Simulation summary

r²SCAN run on LuCu2O4 [I41/a] (remark: without LO-TO splitting) finished: top zone-centre optical mode = 662 cm^-1
r²SCAN run on Ca2Y2AgAuTe6 [Amm2], under biaxial strain of +1% in the (001) plane (remark: without LO-TO splitting) finished: top zone-centre optical mode = 177 cm^-1
SevenNet-0 (machine-learned potential) run on Mo2PtNi [Pmm2] (remark: without LO-TO splitting) finished: top zone-centre optical mode = 201 cm^-1
HSE06+D3 run on N [P4_2/mnm], under 1 GPa (remark: without LO-TO splitting) finished: top zone-centre optical mode = 2559 cm^-1 [measured: N2 (Pa-3) at ambient pressure: highest zone-centre phonon = 2328 cm⁻¹ (Raman)]
GGA-PBEsol run on KMgN3O6 [R3] (remark: without LO-TO splitting) finished: top zone-centre optical mode = 1382 cm^-1
r²SCAN run on La2Ag2O5 [C2/m], under biaxial strain of -1.5% in the (100) plane (remark: without LO-TO splitting) finished: top zone-centre optical mode = 565 cm^-1
SevenNet-l3i5 (machine-learned potential) run on Zr3MnAl3Si2 [P-62m] (remark: without LO-TO splitting) finished: top zone-centre optical mode = 346 cm^-1
LDA run on Cu3Ag [Cmmm] (remark: without LO-TO splitting) finished: top zone-centre optical mode = 291 cm^-1
r²SCAN run on beta-HfMo2O8 [C2/c] (remark: doubtful: the cell may not be fully relaxed; without LO-TO splitting) finished: top zone-centre optical mode = 1025 cm^-1
r²SCAN run on PbBPO5 [P3121] (remark: has imaginary modes; without LO-TO splitting) finished: top zone-centre optical mode = 1171 cm^-1
r²SCAN run on AlB5N6 [P3m1], under 5 GPa (remark: without LO-TO splitting) finished: top zone-centre optical mode = 1283 cm^-1
GGA-PBEsol run on Ru2RhPt [P2/m] (remark: without LO-TO splitting) finished: top zone-centre optical mode = 231 cm^-1